Calculated properties

r2SCAN gives Cd1 H6 Ir1 Na1 (space group F-43m) a lowest optical phonon at the zone centre (negative if imaginary) of 68.79 cm⁻¹.
r2SCAN shifted to the HSE06 gap gives BaZnO2 (space group P3121) a refractive index at long wavelengths of 1.90, an electronic permittivity of 3.63, a refractive index at 589 nm of 1.95, a birefringence at long wavelengths of 0.003, a birefringence at 589 nm of 0.003 and a Abbe number of 29.
r2SCAN+SOC predicts that BiSF (space group Pnma) has a undoped Seebeck coefficient (a, 900 K) of -129 μV/K, a undoped Seebeck coefficient (b, 900 K) of -589 μV/K and a undoped Seebeck coefficient (c, 900 K) of 324 μV/K.
r2SCAN+rVV10 gives C38H30N2O2 (space group P-1) an electrons per atom (filled shells, N 2p) of 3.2 and a band centre from the valence band top (filled shells, N 2p) of -4.50 eV.
r2SCAN+rVV10 gives a hexagonal Pt2Ge(10-10)/NaCl-type ThGe(100) junction a work of separation of 3.05 J/m², a shortest distance across of 2.43 Å and a contact potential of 1.36 eV.
Measurements on ZnP2 (P41212) find a band gap of 2.18 eV (single crystal, 293 K). r2SCAN+rVV10 gives zinc diphosphide (space group R3m) a calculated band gap of 0.00 eV.
In experiments on MnC4H2N8·6H2O (P-1), the volume is 9.39 Å³/atom (293 K, diffraction). r2SCAN+rVV10 gives MnC4H2N8·6H2O (space group P-1) a volume of 9.3 Å³/atom.
PBEsol predicts that Al3 Ge3 Nb2 Ni4 (space group I4/mmm) (at 10 GPa) has a lowest optical phonon at the zone centre (negative if imaginary) of 101.2 cm⁻¹.
r2SCAN+rVV10 gives a-Si0.51Al0.34La0.15O0.896N0.573 (remark: a learned potential made the glass) a mean Born charge (Al) of 2.76 e, a mean Born charge (La) of 3.99 e, a mean Born charge (N) of -2.33 e, a mean Born charge (O) of -2.02 e and a mean Born charge (Si) of 3.14 e.
HSE06 gives a substitutional Si impurity at the Al site (Si_Al) in Al1 Ga1 P2 (space group R3m) a transition level above valence band (+1/0) of 2.21 eV and a transition level below conduction band (+1/0) of 0.05 eV.
r2SCAN gives Nb7Ir6 (space group R-3m) a mean Bader charge (Nb) of 1.03 e and a mean Bader charge (Ir) of -1.20 e.
r2SCAN predicts that C1 Sn1 Ti2 Zr1 (space group P4/mmm) has a mean Bader charge (Zr) of 1.37 e, a mean Bader charge (Ti) of 1.24 e, a mean Bader charge (Sn) of -1.58 e and a mean Bader charge (C) of -2.27 e.
HSEsol gives Ge2 Pt2 Ru5 Si2 (space group P3m1) (at 20 GPa) a density of states within about 0.4 eV of the Fermi level of 0.353 states/eV per atom.
r2SCAN predicts that iron palladium (space group Pmma) has a nearest neighbours (Fe–Pd) of 2.66 Å.
r2SCAN+rVV10 gives an α-Ti3AlC2(0001)/hexagonal C(0001) junction, coincidence cell 2 a work of separation of 2.18 J/m², a shortest distance across of 2.20 Å and a contact potential of 0.217 eV.
Experiment gives Cs3PuO4(OH)2·3H2O (C2/c) a volume of 13.76 Å³/atom (293 K, diffraction). r2SCAN gives Cs3PuO4(OH)2·3H2O (space group C2/c) a volume of 13.7 Å³/atom.